{"compound": "P21/m V2O5(001) grown on P-3m1 Pd3P2S8(0001)", "method": "r2SCAN+rVV10", "work per unit area to separate the interface into two free surfaces [J m-2]": 0.160, "smallest cross-interface atomic separation [angstrom]": 3.06, "interfacial dipole shift [eV]": 0.799}
{"compound": "tetragonal La3Ni2O7", "method": "HSE06", "max abs(m) in Ni atomic spheres [μ_B]": 1.43, "experiment": "La3Ni2O7 (Cmcm): ordered moment 0.66 μB (powder, for Ni, 4 K, muon spin rotation)"}
{"compound": "La2ScRh4Ga3", "space_group": "P-4m2, no. 115", "method": "r2SCAN", "density of states at the Fermi energy [per eV per atom]": 0.63}
{"compound": "O4VY", "space_group": "I4_1/amd", "system": "manganese-for-yttrium substitution, under the most favorable growth conditions for the defect", "method": "r2SCAN with HSE06 band edges", "remark": "further charges may be stable", "E_f(q = +2, E_F = E_VBM) [eV]": -0.41, "E_f(q = +1, E_F = E_VBM) [eV]": 0.27, "E_f(q = -1, E_F = E_VBM) [eV]": 3.69}